DFT results

compound & space group & measured & functional & atomic volume [Å^3/atom] \\
\hline
Cu2Ge2Te3 & Cm & - & r²SCAN+rVV10 & 25.9 \\
La$_3$TiO$_4$Cl$_5$ & Pnma & - & PET-OMat-S (machine-learned potential) & 19.7 \\
wurtzite zinc oxide & - & volume = 11.80 Å³/atom (diffraction) & DFT-LDA & 11.4 \\
OsGaAl$_2$ & P4$_2$/mnm & - & r²SCAN & 17.7 \\
Y$_4$GeO$_8$ & C2/m & - & r²SCAN & 14.0 \\
Y4SnPTe2 & Imma & - & GGA-PBEsol & 26.9 \\
HfPd$_5$ & P2/m & - & HSE & 15.6 \\
Ba$_2$Pd$_2$Ga & Fdd2 & - & r²SCAN & 26.8 \\